Sr2NH (R-3m, rhombohedral), +1.2% uniaxial strain parallel to [11-20]
functional: vdW-DF-cx
cell volume per atom: 19.6 Å^3/atom

TaNbMoP3 (P3m1)
functional: r2SCAN
cell volume per atom: 15.4 Å^3/atom

tungsten rhenium osmium boride WReOs2B2 (P3m1, trigonal)
functional: r2SCAN
cell volume per atom: 11.8 Å^3/atom

alpha-GeTe
functional: MACE-MPA-0 (machine-learned potential)
cell volume per atom: 28.6 Å^3/atom
experiment: GeTe (Fm-3m): volume = 26.81 Å³/atom (diffraction)